Calculated properties

We ran PBEsol on Fe2CoSi (Fm-3m) (remark: doubtful) and found that its Hill shear modulus is 66.64 GPa, its Hill-averaged Young's modulus is 183.5 GPa and its ν_VRH is 0.377.

We ran r²SCAN+U on MnSO3 (manganese(II) sulfite) (R-3) and found that its V/N is 12.9 Å³/atom. When it is measured, the volume is 12.82 Å³/atom (diffraction).

When In4Rh4Ba3 (I-43m) is calculated with r2SCAN, the average QTAIM atomic volume of Ba is 28.1 Å^3, the average QTAIM atomic volume of Rh is 22.9 Å^3 and the average QTAIM atomic volume of In is 27.1 Å^3.

When GeS2 (Ibam) is calculated with r²SCAN+rVV10 shifted to the HSE06 gap, the threshold energy for direct absorption of 1 per micrometer is 3.76 eV, the theoretical offset of the absorption onset above the band gap is 0.73 eV, the threshold energy for direct absorption of 10 per micrometer is 4.15 eV, the linear absorption coefficient (direct transitions, 589 nm) is 0.00 per μm and the limiting efficiency of a 0.5-micrometre-thick solar cell based on the direct absorption spectrum is 0.6 %.

We ran r²SCAN+rVV10 on WTa3SeS7 (R3m) (remark: metallic, and in good metals electrons carry most of the heat) and found that its K/G is 1.61, its longitudinal speed of sound is 3.72 km s⁻¹, its speed of sound (transverse waves) is 2.17 km s⁻¹, its average acoustic velocity is 2.41 km s⁻¹, its Debye temperature TD is 266 K and its minimum phonon thermal conductivity is 0.62 W m-1 K-1.

We ran r2SCAN on BaOCNI (Pnma) and found that its n-type DOS effective mass is 0.89 m0, its 300 K effective density of conduction-band states NC is 2.1e+19 cm^-3, its energy of the next conduction band above the lowest one is 0.10 eV, its mh is 3.2 m0, its hole density-of-states effective mass is 5.4 m0 and its Nv at room temperature is 3.2e+20 cm^-3.

We ran r2SCAN on a random alloy of Ti0.938V0.062O2 (Pbca) and found that its mean abs. μ_spin in V spheres is 0.72 μ_B.

When YScO2Se (P21/m) (at 600 K) is calculated with r2SCAN, the wavenumber below which modes carry 50% of the heat in a polycrystal with 100 nm grains is 87 1/cm and the wavenumber below which modes carry 90% of the heat in a polycrystal with 100 nm grains is 412 1/cm.

When Ge (germanium) (Pbcm) is calculated with r2SCAN, the smallest germanium–germanium separation d_min is 2.41 Å.

We ran r²SCAN+U on Fe2Li3Na3F12 fluoride garnet and found that its EFG tensor eigenvalue Vzz for Na is -0.36 ×10²¹ V/m², its Na quadrupolar asymmetry parameter ηQ is 0.76, its magnitude of e²qQ/h at the Na site is 0.896 MHz, its highest ν_NQR(Na) is 0.489 MHz, its EFG tensor eigenvalue Vzz for Li is -0.029 ×10²¹ V/m² and its Li quadrupolar asymmetry parameter ηQ is 0.00.

When the (001) surface of URuSb2 (P4/nmm) (ending in half a plane of Sb over U) is calculated with r2SCAN, the surface energy per unit area is 0.91 J m⁻².

We ran LDA on a two-dimensional (2D) nanosheet of HfTeSe4 (C2/m) (2 layers) and found that its surface IP is 5.77 eV.

When Ga3Pt2La3 (Cmcm) is calculated with r2SCAN, the bulk resistivity times mean free path along the axis where the product is largest is 35.3 ×10⁻¹⁶ Ω m².

We ran SevenNet-0 (machine-learned potential) on Ti4TaCo5 (P4/mmm) and found that its lowest optical phonon frequency at Γ (imaginary shown as negative) is 29.82 1/cm.

When Sn3Al2Pd3 (R-3m) is calculated with PBEsol+DMFT, the maximum PM-phase persistent d-shell moment is 0.013 μ_B, the max. instantaneous d moment is 0.676 μ_B and the mass enhancement m*/m is 1.008.

When Mg4SSe2Te (C222) (+1.6% uniaxial strain along [001]) is calculated with revTPSS, the average electron effective mass is 0.22 m0.

We ran r²SCAN and r²SCAN+rVV10 on Ga2BaSe4 (I422) and found that its ε(0) is 9.6.

When a single Ag ↔ Sb site swap in AgSbF6 (silver hexafluoroantimonate(V)) (Ia-3) (charge: 0) is calculated with r2SCAN (remark: ends as another defect, in which an exchanged atom lies far from the site that it was given), the total energy change on exchanging the positions of two nearby atoms is 3.83 eV.

When Co6Fe (R-3) is calculated with r2SCAN, the plasma frequency ωp is 7.51 eV, the rms electron group velocity at EF is 5.32 ×10⁵ m/s, the ρ·λ is 6.08 ×10⁻¹⁶ Ω m², the ωp,min is 7.28 eV, the largest intraband plasma frequency is 7.95 eV and the ρλ along the most favorable axis is 5.19 ×10⁻¹⁶ Ω m².

We ran r²SCAN with HSE06 band edges on the point defect H_i in Cd2SO6H2 (C2/c) (in the growth that favours it most) and found that its defect formation enthalpy with the Fermi energy at midgap is 0.65 eV.

When Sc2HfCu4Si4 (Immm) is calculated with r2SCAN, the density of states at the Fermi level is 0.26 per eV per atom.

When GaPdPt2 (Fmmm) is calculated with r2SCAN, the ΔHf is -0.49 eV atom⁻¹.

When Ta5W4Co (P4/mmm) is calculated with N12, the V/N is 16.1 Å³/atom.

We ran r²SCAN+rVV10 on C25H27N3O4 (P1) and found that its energy above the convex hull is 216 meV/atom, its atomisation energy per atom is 4.91 eV atom⁻¹ and its mass density is 1.33 g cm⁻³.

We ran r2SCAN on AgBa4 (Pm-3m) and found that its NN Ba–Ag separation is 3.33 Å and its smallest barium–barium separation d_min is 4.71 Å.

When PdSrTeO6 (P312) (at 600 K) is calculated with r2SCAN, the median group velocity of heat-carrying phonons along the direction of lowest thermal conductivity is 1.6 km s⁻¹ and the median heat-carrier lifetime in the least thermally conductive direction is 6.9 ps.

When a (001) slab of NiLa2N3 (Immm) is calculated with r2SCAN, the surface energy per unit area is 1.07 J m⁻².

When AuPd3 (Cmmm) (at 3 GPa) is calculated with r2SCAN, the distance from Au to its farthest first-shell neighbor is 2.790 Å and the dilatation ΔV/V is -1.618 %.

When the point defect Al_Zr in orthorhombic perovskite SZO (Pnma) is calculated with r²SCAN with HSE06 band edges (remark: further charges may be stable), the spectral width of the emission at room temperature (e⁻ capture, initial q = 0) is 0.68 eV.

When Al5Si (Cmmm) is calculated with vdW-DF-C09 (remark: doubtful: it includes the strain energy of another functional's geometry), the ΔHf is 0.06 eV atom⁻¹.

We ran r²SCAN+D3(BJ) on InAsSb2Se2Te4 (Pm) and found that its lowest optical phonon frequency at Γ (imaginary shown as negative) is -59.24 1/cm.

When Mg2BiN (Cmcm) is calculated with r2SCAN, the mass density is 5.96 g cm⁻³, the ΔE vs. competing phases is 102 meV/atom, the atomisation energy per atom is 3.17 eV atom⁻¹ and the density of states at the Fermi energy is 0.23 per eV per atom.